Computed values

Calculations on SnGeO$_{4}$ (Cmmm, #65) with r²SCAN yield a polycrystalline shear modulus in the Voigt-Reuss-Hill approximation of 118.0 GPa and a Young's modulus E in the Hill approximation of 302.1 GPa.
With HSE06@PBE, we obtain for W$_{3}$MoTe$_{8}$ (Pmm2, #25) (+3% equibiaxial strain in (010)) a computed direct gap E$_{g}$,dir of 1.218 eV.
Calculations on Y2C (R-3m) (-3% biaxial strain in the (0001) plane) with r²SCAN yield a volume of 22.0 Å³ per atom. In experiments on unstrained Y2C (R-3m), the volume is 22.71 Å³/atom (diffraction).
Calculations on barium hydride iodide (P4/nmm, #129) with HSE06 yield a computed electronic band gap of 3.58 eV.
With r²SCAN+rVV10, we obtain for Rb$_{3}$KI$_{4}$ (Pm-3m, #221) a magnetic moment of 0.00 μ_B/atom.
With PBE, we obtain for the CoSi$_{2}$–Si junction (type B, boron fraction 1/3 in atomic layer 0, doping density N = 3 × 10²⁰ cm⁻³) an ideal work of separation of 2.88 J m⁻², a depth of E$_{F}$ in the slab's own bands of 0.00 eV, a log10 of the n-type contact resistance-area product of -8.87 Ω cm² and a log10 of the p-type specific contact resistance of -9.07 Ω cm².
Calculations on LaCoSi (P213) with PBE yield a mass per unit volume of 6.27 g/cm^3, a ΔE vs. competing phases of 36 meV atom⁻¹, an E$_{coh}$ of 5.25 eV atom⁻¹ and a density of states at the Fermi level of 0.42 per eV per atom.
Calculations on LaReOs$_{3}$As$_{12}$ (R-3, #148) with r²SCAN yield a mass per unit volume of 9.33 g/cm^3, a ΔE vs. competing phases of 27 meV atom⁻¹, an E$_{coh}$ of 4.51 eV atom⁻¹ and a density of states at the Fermi level of 0.36 per eV per atom.